{"formula": "CaIrO3", "sg": "P6322", "case": "at 4 GPa", "xc": "r²SCAN+SOC", "mean atomic volume [Å³/atom]": 13.1, "observed": "CaIrO3 (Cmcm) at ambient pressure: volume = 11.34 Å³/atom (298 K, diffraction)"}
{"formula": "Hf3BN5", "sg": "P4/ncc", "xc": "r²SCAN", "mean atomic volume [Å³/atom]": 10.0}
{"formula": "LaCu4AsP2", "sg": "P4/nmm", "xc": "r²SCAN", "mean atomic volume [Å³/atom]": 15.9}
{"formula": "purple bronze TlMo6O17", "xc": "r²SCAN", "mean atomic volume [Å³/atom]": 15.6}
{"formula": "roterbärite (CuPdBiSe3)", "xc": "PBEsol", "mean atomic volume [Å³/atom]": 21.9, "observed": "volume = 22.66 Å³/atom (diffraction)"}
{"formula": "Zr2Ta2Ru", "sg": "I4/mmm", "xc": "r²SCAN", "mean atomic volume [Å³/atom]": 18.6}
{"formula": "Ni5AuCu4Bi2", "sg": "Cm", "xc": "PBEsol", "mean atomic volume [Å³/atom]": 13.5}
{"formula": "CrTa11N12", "sg": "R32", "xc": "PBEsol", "mean atomic volume [Å³/atom]": 10.4}
{"formula": "NH4(C2HO4)(C2H2O4)·2H2O", "sg": "P-1", "xc": "r²SCAN+rVV10", "mean atomic volume [Å³/atom]": 8.3, "observed": "volume = 8.80 Å³/atom (100 K, diffraction)"}
{"formula": "La3Zn2Ga4", "sg": "C2/m", "xc": "r²SCAN", "mean atomic volume [Å³/atom]": 23.8}
{"formula": "CsK2AsO4", "sg": "I-42m", "xc": "HSE06", "mean atomic volume [Å³/atom]": 20.6}
{"formula": "Mg3Pd4Al2", "sg": "P-3m1", "xc": "r²SCAN", "mean atomic volume [Å³/atom]": 15.4}
{"formula": "RhCo3Ag", "sg": "R3m", "xc": "r²SCAN", "mean atomic volume [Å³/atom]": 13.0}
{"formula": "Ga2AlNP2", "sg": "I-4m2", "case": "-2.4% biaxial strain in the (001) plane", "xc": "PBEsol", "mean atomic volume [Å³/atom]": 16.5}
{"formula": "MgZrIrPt", "sg": "F-43m", "xc": "r²SCAN", "mean atomic volume [Å³/atom]": 16.8}
{"formula": "Co2Ni2AlSn", "sg": "Pmc21", "xc": "PBEsol", "mean atomic volume [Å³/atom]": 12.3}
{"formula": "Bi2W2O9", "sg": "Pbcn", "xc": "r²SCAN", "mean atomic volume [Å³/atom]": 13.6, "observed": "volume = 13.41 Å³/atom (298 K, diffraction)"}
{"formula": "C9H4BrN3S2", "sg": "P21/c", "xc": "SevenNet-l3i5+D3(BJ) (machine-learned potential)", "remark": "doubtful: it relaxed to a cell whose proportions differ from the given one's by over 8%", "mean atomic volume [Å³/atom]": 12.5, "observed": "volume = 13.59 Å³/atom (293 K, diffraction)"}
{"formula": "Sr4Ce3NpN8", "sg": "R-3m", "xc": "r²SCAN", "mean atomic volume [Å³/atom]": 17.0}
{"formula": "AgHg2InSe4", "sg": "C2", "xc": "GAM", "mean atomic volume [Å³/atom]": 31.9}
{"formula": "Sc4Sb3Te", "sg": "Cmmm", "xc": "r²SCAN+rVV10", "mean atomic volume [Å³/atom]": 25.1}
{"formula": "Sc2N", "sg": "P63mc", "xc": "PET-OMat-S (machine-learned potential)", "mean atomic volume [Å³/atom]": 16.2}
{"formula": "Na4AlNH4", "sg": "Cmc21", "xc": "r²SCAN+rVV10", "mean atomic volume [Å³/atom]": 12.9}
{"formula": "TiAl2", "sg": "Cmmm", "case": "-3% biaxial strain in the (100) plane", "xc": "PET-MAD-S 1.6 (machine-learned potential)", "mean atomic volume [Å³/atom]": 15.0, "observed": "unstrained TiAl2 (Cmmm): volume = 16.09 Å³/atom (diffraction)"}